Computed values

r²SCAN+rVV10 gives ULiRbTe3 (space group Cmcm, No. 63) a largest spin magnetic moment in an atom-centered sphere of 2.16 μ_B.

r²SCAN+U gives Ce2O2IBr (space group P4mm, No. 99) a magnetic moment of 0.3 μB per atom.

r2SCAN gives MnV2B2 (space group P4/mbm, No. 127) a Vzz(V) of -1.05 ×10²¹ V/m², a V quadrupolar asymmetry parameter ηQ of 0.41, a V NQCC (absolute value) of 1.32 MHz, a highest V NQR frequency of 0.278 MHz, a Vzz(Mn) of 2.88 ×10²¹ V/m² and a Mn quadrupolar asymmetry parameter ηQ of 0.00.

MACE-MPA-0 (machine-learned potential) gives Bi2Hf6P (space group P-62m, No. 189) an incompressibility of 134 GPa.

r2SCAN predicts that CuCa3Ge3 (space group C2/m, No. 12) has a mean net atomic charge of Ca from Bader analysis of 1.36 e, a mean net atomic charge of Cu from Bader analysis of -0.39 e and a mean net atomic charge of Ge from Bader analysis of -1.23 e.

r²SCAN+U+rVV10 predicts that FeHgO3 (space group P2_1/m, No. 11) has a hole effective mass along the b axis of 0.48 m₀, an effective mass of holes at 2° to the a-axis of 3.3 m₀ and a hole eff. mass (2° from ab-plane normal) of 5.6 m₀.

r2SCAN gives Sn3CdZn2Sr3Ba3 (space group Imm2, No. 44) an a of 5.808 Å, a lattice constant b of 17.43 Å, a cell length c of 8.209 Å, a theoretical density of 5.093 g/cc and a mean nearest-neighbour (NN) spacing of 3.539 Å.

r²SCAN+U gives NiCuF5 (space group P-1, No. 2) (remark: has imaginary modes; may be too low, without LO-TO splitting) an ω_max of 671 cm^-1.

r²SCAN with HSE06 band edges gives a N-on-O substitution (N_O) in AlSr2BaO4F (space group I4/mcm, No. 140) an E(0/−) - E_VBM of 2.65 eV and an E_CBM - E(0/−) of 3.46 eV.

r2SCAN predicts that Au2SmSi2 (space group I4/mmm, No. 139) has a mean net atomic charge of Sm from Bader analysis of 1.64 e, a mean net atomic charge of Au from Bader analysis of -0.91 e and a mean net atomic charge of Si from Bader analysis of 0.09 e.

PBEsol predicts that Ga2Cu2ZrHf (space group P-6m2, No. 187) has a density of states within about 0.4 eV of the Fermi energy of 0.666 states/eV per atom.

r2SCAN predicts that a hole trapped by its own lattice distortion in half-Heusler RuVSb (space group F-43m, No. 216) (remark: no self-trapped carrier was found) has a stabilisation energy of the self-trapped state of 0.00 eV.

r2SCAN predicts that Sn4Ag2Ba3 (space group C2/m, No. 12) has a Sn 5p PDOS per atom integrated over occupied states of 3.5 and a Sn 5p-band center vs. EF (occupied states) of -1.82 eV.

r²SCAN+rVV10 predicts that InGeTe3 (space group R-3, No. 148) (absolute temperature 300 K) has an ω at 50% κph accumulation (100 nm grains) of 34 cm^-1 and an ω at 90% κph accumulation (100 nm grains) of 63 cm^-1.

r2SCAN predicts that Sn3IrLa2 (space group Cm, No. 8) has a L* of 77, a CIE a* of 2, a b* of 2 and a metric chroma C*ab of 3.

WC gives AgRh2Ge (space group Fm-3m, No. 225) a density of states within about 0.4 eV of the Fermi energy of 0.533 states/eV per atom.

r²SCAN shifted to the HSE06 gap+SOC gives ScSeAt (space group Pmmn, No. 59) a calculated onset–gap separation (E_onset − E_gap) of 0.35 eV, an optical absorption edge at 10 μm⁻¹ (direct transitions only) of 2.25 eV, a linear absorption coefficient (direct transitions, 589 nm) of 4.8 per μm and an ideal PCE at 0.5 μm absorber thickness (direct transitions only) of 22.0 %.

r2SCAN predicts that Fe2CoAlC (space group P4/mmm) has a product of resistivity and electron mean free path along the least favourable axis of 23.1 ×10⁻¹⁶ Ω m².

r2SCAN predicts that Co4Mn4Al3SiP4N16 (space group P-4) has a ΔHf of -0.7 eV per atom.

r²SCAN shifted to the HSE06 gap predicts that beta-MgMoO4 (space group C2/m) has a n(0) of 1.94, a clamped-ion dielectric permittivity ε(∞) of 3.75, a RI at 589 nm of 1.98, a birefringence in the long-wavelength limit of 0.033, a refractive-index anisotropy at 589 nm of 0.037 and an Abbe number Vd of 30. Experiment gives MgMoO4 (C2/m) a refractive index of 1.82 (powder, at 589 nm, least principal value, grain immersion in white light).

PBEsol predicts that the (11-21) face of CdAuLa (space group P-62m, No. 189) has a specific surface energy of 1.0 J m⁻².

r²SCAN shifted to the HSE06 gap gives Na2BeSiO4 (space group P21/c) a n(0) of 1.56, a clamped-ion dielectric permittivity ε(∞) of 2.43, a RI at 589 nm of 1.57, a birefringence in the long-wavelength limit of 0.006, a refractive-index anisotropy at 589 nm of 0.006 and an Abbe number Vd of 73.

r²SCAN+SOC predicts that AgSc5Te8 (space group F-43m) has a split-off energy Δso of 0.65 eV, a valence-band spin-splitting energy of 0.00 meV and a spin-orbit-induced spin splitting in the conduction band of 0.00 meV.

r²SCAN+rVV10 with HSE06 band edges predicts that a Mg-on-La substitution (Mg_La) in potassium lanthanum sulfide (KLaS2) (space group R-3m, No. 166) has an E(3+/+) - E_VBM of 0.65 eV, an E_CBM - E(3+/+) of 2.84 eV, an E(+/0) - E_VBM of 0.93 eV, an E_CBM - E(+/0) of 2.56 eV, an E(0/−) - E_VBM of 0.99 eV and an E_CBM - E(0/−) of 2.50 eV.